| Compound | Space group | System | Functional | Remark | Result | experiment |
|---|---|---|---|---|---|---|
| Ag<sub>2</sub>AuGe<sub>2</sub>P<sub>6</sub>Si<sub>3</sub> (100) | No. 121 | - | DFT-r2SCAN | may be polar | γ<sub>surf</sub> 0.99 J/m^2 | - |
| HIrS<sub>2</sub> | No. 156 | - | PBEsol+SOC | - | effective mass of electrons 0.48 mₑ | - |
| YRh<sub>5</sub> on a GaSb(001) substrate | - | - | DFT-r2SCAN | - | interface energy per unit area -0.87 J/m^2 | - |
| tetragonal spinel LiNbO<sub>4</sub>Zn | - | - | DFT-r2SCAN | - | atomic volume 11.0 A^3/atom | volume 11.07 Å³/atom (293 K, diffraction) |
| Ba<sub>3</sub>Cu<sub>3</sub>O<sub>12</sub>Sc<sub>4</sub> | No. 140 | - | DFT-r2SCAN | - | highest lattice vibrational frequency 713 cm^-1; average phonon frequency 304 cm^-1; Debye temp. (from avg. phonon frequency) 583 K; widest phononic band gap 14 cm^-1; vibrational zero-point energy 56.5 meV/atom; specific heat at constant volume at 298 K 0.459 J/g·K | - |
| Hf3Ni12Ga | P4/mmm | - | DFT-r2SCAN | - | net spin magnetisation including spin-orbit coupling 0.40 μB per formula unit | - |
| FeTe | No. 67 | - | DFT-r2SCAN | - | modulus of rigidity 13 GPa; Young's modulus 30 GPa | - |
| F<sub>6</sub>HfMg | No. 148 | - | DFT-r2SCAN | - | in-plane electron effective mass m*<sub>ab</sub> 15 mₑ; electron mass parallel to the c-axis 11 mₑ | - |
| InKO<sub>2</sub> (11-20) | No. 194 | slab thickness = 6.6 Å | r2SCAN+D4 | - | VBM depth below vacuum 4.51 eV | - |
| As<sub>4</sub>Hf<sub>3</sub>Pd<sub>4</sub> | No. 6 | negative charge carriers (e⁻) | HSE06 + SOC | - | Seebeck coefficient S at T = 300 K and doping concentration 1e+18 cm⁻³ -13 μV/K; Seebeck coefficient S at T = 300 K and doping concentration 1e+19 cm⁻³ -13 μV/K; Seebeck coefficient S at T = 300 K and doping concentration 1e+20 cm⁻³ -15 μV/K; Seebeck coefficient S at T = 300 K and doping concentration 1e+21 cm⁻³ -14 μV/K | - |
| CrP<sub>2</sub>RbS<sub>2</sub>Se<sub>5</sub> | No. 5 | - | r2SCAN+rVV10 | - | Néel temperature 11 K; T<sub>MFA</sub> 20 K; Curie-Weiss temperature θ<sub>CW</sub> -25 K; magnon bandwidth 4.5 meV; spin-wave velocity along the fastest direction 2.9 km/s; spin-wave velocity along the slowest direction 1.0 km/s | - |
| BiO<sub>3</sub>Sr | No. 15 | p-type conduction | HSE06 + SOC | - | Seebeck coefficient S at T = 300 K and doping concentration 1e+18 cm⁻³ 675 μV/K; Seebeck coefficient S at T = 300 K and doping concentration 1e+19 cm⁻³ 477 μV/K; Seebeck coefficient S at T = 300 K and doping concentration 1e+20 cm⁻³ 279 μV/K; Seebeck coefficient S at T = 300 K and doping concentration 1e+21 cm⁻³ 84 μV/K | - |
| C<sub>5</sub>GeSi<sub>5</sub>Sn | No. 156 | - | DFT-HSE06 | - | formation energy from the elements 0.22 eV/atom | - |
| KRuO3 | R-3 | +4.5% biaxial strain in the (0001) plane | DFT-PBEsol | - | atomic volume 15.1 A^3/atom | - |
| C<sub>3</sub>O<sub>2</sub>Zr<sub>8</sub> | No. 12 | - | DFT-r2SCAN | - | average atomic basin volume of zirconium from Bader analysis 16.9 Å3; average atomic basin volume of carbon from Bader analysis 14.2 Å3; average atomic basin volume of oxygen from Bader analysis 11.4 Å3 | - |
| Cs2ZrGe3O9 | P63/m | - | DFT-r2SCAN | - | average atomic basin volume of cesium from Bader analysis 34.5 Å3; average atomic basin volume of zirconium from Bader analysis 10.1 Å3; average atomic basin volume of germanium from Bader analysis 7.9 Å3; average atomic basin volume of oxygen from Bader analysis 16.6 Å3 | - |
| L12 NbCo3 | Pm-3m | - | DFT-r2SCAN | - | density 9.596 g/cm3; mean NN distance 2.546 angstrom; cell parameter a 3.600 angstrom; average distance from Nb to its 12 nearest neighbors 2.546 angstrom | - |
| PSiV | No. 129 | - | SevenNet-l3i5 (machine-learned potential) | - | atomic volume 13.7 A^3/atom | - |
| AlCuSTe (011) | No. 24 | top layer S, then Al and, on the other side, top layer Cu, then Te | DFT-r2SCAN | - | averaged surface energy E<sub>surf</sub> 0.32 J/m^2; average tensile surface stress (τ<sub>11</sub> + τ<sub>22</sub>)/2 0.3 N/m | - |
| Bi<sub>2</sub>Se<sub>2</sub>Te | No. 160 | - | r2SCAN+rVV10 | - | effective mass of holes in the a–b plane 0.33 mₑ; hole mass parallel to the c-axis 0.52 mₑ | - |
| AsFeP | No. 14 | calculated at 300 K | DFT-r2SCAN | - | lattice contribution to the thermal conductivity parallel to a 26 W/m·K; b-axis lattice thermal conductivity 35 W/m·K; lattice part of the thermal conductivity along c 34 W/m·K | - |
| Ca<sub>3</sub>PdSr | No. 31 | - | r2SCAN+rVV10 | - | ε<sub>2</sub> at 3 eV excluding the intraband (Drude) term 1.9; ε<sub>2</sub> at 5 eV excluding the intraband (Drude) term 2.5 | - |
| InIrO<sub>4</sub> | No. 14 | - | DFT-r2SCAN | - | frequency of the lowest Γ-point optical mode (negative values denote imaginary frequencies) 101.1 cm^-1 | - |
| Bi<sub>2</sub>CaMg<sub>2</sub> | No. 164 | Li-for-Ca substitution, in the growth regime where the defect forms most readily | r2SCAN+rVV10 with HSE06 band edges | - | formation energy ΔE<sub>f</sub> with the Fermi level at the center of the bandgap -0.11 eV | - |
| Al<sub>3</sub>AsP<sub>2</sub> | No. 156 | - | DFT (LDA) | - | calculated largest eigenvalue gap in the neighborhood of the Fermi level 1.250 eV; calculated E<sub>gap</sub> (HOMO-LUMO) 1.250 eV | - |
| Be<sub>2</sub>S<sub>3</sub>Zn | No. 43 | Zn-on-S antisite defect, Wyckoff position 16b at (0.02, 0.08, 0.62), most favourable chemical potential limit for the defect | r2SCAN with HSE06 band edges | - | E<sub>form</sub> at the VBM (q = -4) 20.41 eV | - |
| Hf3Co8Ga | R3m | - | DFT-r2SCAN | - | calculated band gap 0.00 eV | - |
| monoclinic double perovskite InNbO<sub>6</sub>Sr<sub>2</sub> | - | - | DFT-r2SCAN | - | Fröhlich α (electrons) 2.99; polaron binding energy E<sub>pol</sub> (electron) 217 meV; e⁻ polaron eff. mass 2.3 mₑ; average longitudinal optical (LO) phonon energy 69 meV | - |
| CuGaOS | P21/c | F on O's site | DFT-HSE06 | - | (1+/1-) transition level above the valence band 0.83 eV; (1+/1-) transition level below the conduction band 0.51 eV | - |
| ordered MoSe<sub>1.5</sub>Te<sub>0.5</sub> | No. 6 | - | r2SCAN+D3(BJ) | - | formation energy from the elements -0.56 eV/atom | - |
| CaMg2P2 | P-3m1 | - | DFT-HSE06 | - | calculated band gap 2.09 eV | - |
| Br<sub>2</sub>ClInMg | No. 123 | +1% strain applied along the [110] axis | DFT-r2SCAN | without LO-TO splitting | highest Γ-point phonon frequency 325 cm^-1 | - |